alpha-Zn3(BO3)(PO4) by r2SCAN shifted to the HSE06 gap => refractive index at long wavelengths 1.70, electronic permittivity 2.91, refractive index at 589 nm 1.72, birefringence at long wavelengths 0.016, birefringence at 589 nm 0.017, Abbe number 65
Sr2CaSnSe4 (strontium calcium tin selenide) (P2/m, #10) by r2SCAN+rVV10 shifted to the HSE06 gap => refractive index at long wavelengths 2.57, electronic permittivity 6.60, refractive index at 589 nm 2.82, birefringence at long wavelengths 0.040, birefringence at 589 nm 0.062, onset of direct absorption at 1 per μm 2.51 eV
Ag3AsS3 (C2/c, #15) by r2SCAN shifted to the HSE06 gap => refractive index at long wavelengths 2.65, electronic permittivity 7.00, refractive index at 589 nm 2.89, birefringence at long wavelengths 0.151, birefringence at 589 nm 0.233, onset of direct absorption at 1 per μm 2.69 eV [expt.: Ag3AsS3 (R3c): refractive index = 2.7; Ag3AsS3 (proustite, R3c): electronic permittivity = 7.45 (in the basal plane, 295 K), size of the birefringence = 0.3 (at 589 nm)]
ordered Mg0.5Cd0.5Te (P-4m2, #115) by r2SCAN+rVV10 shifted to the HSE06 gap => refractive index at long wavelengths 2.46, electronic permittivity 6.04, refractive index at 589 nm 2.69, birefringence at long wavelengths 0.001, birefringence at 589 nm 0.008, onset of direct absorption at 1 per μm 2.40 eV
LaCuSnSe2S (Cmcm) by r2SCAN shifted to the HSE06 gap => refractive index at long wavelengths 3.10, electronic permittivity 9.58, refractive index at 589 nm 3.71, birefringence at long wavelengths 0.217, birefringence at 589 nm 0.386, onset of direct absorption at 1 per μm 2.07 eV
BaAsS2 (P21/c) by r2SCAN+rVV10 shifted to the HSE06 gap => refractive index at long wavelengths 2.50, electronic permittivity 6.25, refractive index at 589 nm 2.90, birefringence at long wavelengths 0.155, birefringence at 589 nm 0.186, onset of direct absorption at 1 per μm 2.09 eV
Tl2HfTe3O12 (R-3m, #166) by r2SCAN shifted to the HSE06 gap => refractive index at long wavelengths 1.95, electronic permittivity 3.79, refractive index at 589 nm 1.99, birefringence at long wavelengths 0.036, birefringence at 589 nm 0.041, Abbe number 31
B1 NaF by r2SCAN shifted to the HSE06 gap => refractive index at long wavelengths 1.33, electronic permittivity 1.76, refractive index at 589 nm 1.33, Abbe number 100, onset of direct absorption at 1 per μm 8.64 eV, computed onset above band gap 0.00 eV [expt.: refractive index = 1.32 (visible spectrum), electronic permittivity = 1.74]
Li2NdErSe4 (lithium neodymium erbium selenide) (P2/m, #10) by r2SCAN shifted to the HSE06 gap => refractive index at long wavelengths 2.49, electronic permittivity 6.20, refractive index at 589 nm 2.68, birefringence at long wavelengths 0.117, birefringence at 589 nm 0.160, onset of direct absorption at 1 per μm 3.20 eV
Li2TlSb (lithium thallium antimonide) (Fm-3m, #225) by r2SCAN shifted to the HSE06 gap => refractive index at long wavelengths 6.37, electronic permittivity 40.6, refractive index at 589 nm 2.46, onset of direct absorption at 1 per μm 0.63 eV, computed onset above band gap 0.12 eV, onset of direct absorption at 10 per μm 0.91 eV
AgMnCl3 (R-3) by r2SCAN+U shifted to the HSE06 gap => refractive index at long wavelengths 1.89, electronic permittivity 3.56, refractive index at 589 nm 1.92, birefringence at long wavelengths 0.010, birefringence at 589 nm 0.010, Abbe number 33
C12H12AlCl2N (P21, #4) by r2SCAN+rVV10 shifted to the HSE06 gap => refractive index at long wavelengths 1.78, electronic permittivity 3.16, refractive index at 589 nm 1.84, birefringence at long wavelengths 0.099, birefringence at 589 nm 0.115, Abbe number 17
Tb2O(SeO3)2 (P42/ncm, #138) by r2SCAN shifted to the HSE06 gap => refractive index at long wavelengths 1.96, electronic permittivity 3.83, refractive index at 589 nm 1.99, birefringence at long wavelengths 0.066, birefringence at 589 nm 0.073, Abbe number 40
Cs3NdTm2Se6 (cesium neodymium thulium selenide) (C2/m, #12) by r2SCAN+rVV10 shifted to the HSE06 gap => refractive index at long wavelengths 2.28, electronic permittivity 5.22, refractive index at 589 nm 2.43, birefringence at long wavelengths 0.073, birefringence at 589 nm 0.103, Abbe number 11
Na2SmTbSe4 (sodium samarium terbium selenide) (P2/m, #10) by r2SCAN+rVV10 shifted to the HSE06 gap => refractive index at long wavelengths 2.39, electronic permittivity 5.71, refractive index at 589 nm 2.56, birefringence at long wavelengths 0.138, birefringence at 589 nm 0.190, onset of direct absorption at 1 per μm 3.39 eV
LiCaBiCl6 (P-31c) by r2SCAN+rVV10 shifted to the HSE06 gap => refractive index at long wavelengths 1.91, electronic permittivity 3.65, refractive index at 589 nm 1.97, birefringence at long wavelengths 0.038, birefringence at 589 nm 0.040, Abbe number 24
AcFeTcO6 (actinium iron technetium oxide) (P312, #149) by r2SCAN+U shifted to the HSE06 gap => refractive index at long wavelengths 2.49, electronic permittivity 6.18, refractive index at 589 nm 2.31, birefringence at long wavelengths 0.264, birefringence at 589 nm 0.394, onset of direct absorption at 1 per μm 1.40 eV
AgNiF5 (C2/c) by r2SCAN+U shifted to the HSE06 gap => refractive index at long wavelengths 2.30, electronic permittivity 5.28, refractive index at 589 nm 2.46, birefringence at long wavelengths 1.152, birefringence at 589 nm 1.508, onset of direct absorption at 1 per μm 1.49 eV
RbPbSbBr6 (P312) by r2SCAN+rVV10 shifted to the HSE06 gap => refractive index at long wavelengths 2.06, electronic permittivity 4.23, refractive index at 589 nm 2.17, birefringence at long wavelengths 0.021, birefringence at 589 nm 0.029, Abbe number 12
alamosite (PbSiO3) by r2SCAN shifted to the HSE06 gap => refractive index at long wavelengths 1.91, electronic permittivity 3.64, refractive index at 589 nm 1.95, birefringence at long wavelengths 0.017, birefringence at 589 nm 0.021, Abbe number 30 [expt.: refractive index = 1.961 (at 589 nm, middle principal value), size of the birefringence = 0.021 (alamosite, single crystal, at 589 nm)]
RbAgYCl6 (rubidium silver yttrium chloride) (C2, #5) by r2SCAN+rVV10 shifted to the HSE06 gap => refractive index at long wavelengths 1.79, electronic permittivity 3.21, refractive index at 589 nm 1.87, birefringence at long wavelengths 0.217, birefringence at 589 nm 0.481, onset of direct absorption at 1 per μm 1.73 eV
C5H5N5O2 (P-1, #2) by r2SCAN+rVV10 shifted to the HSE06 gap => refractive index at long wavelengths 2.02, electronic permittivity 4.09, refractive index at 589 nm 2.37, birefringence at long wavelengths 1.010, birefringence at 589 nm 1.623, onset of direct absorption at 1 per μm 2.44 eV
inverse spinel MgFe2O4 (P4122, #91) by r2SCAN+U shifted to the HSE06 gap => refractive index at long wavelengths 2.10, electronic permittivity 4.42, refractive index at 589 nm 2.20, birefringence at long wavelengths 0.014, birefringence at 589 nm 0.017, Abbe number 15 [expt.: MgFe2O4 (spinel, Fd-3m): refractive index = 2.35 (at 589 nm)]
BiHP4O12 (P-1, #2) by r2SCAN shifted to the HSE06 gap => refractive index at long wavelengths 1.68, electronic permittivity 2.82, refractive index at 589 nm 1.70, birefringence at long wavelengths 0.038, birefringence at 589 nm 0.039, Abbe number 54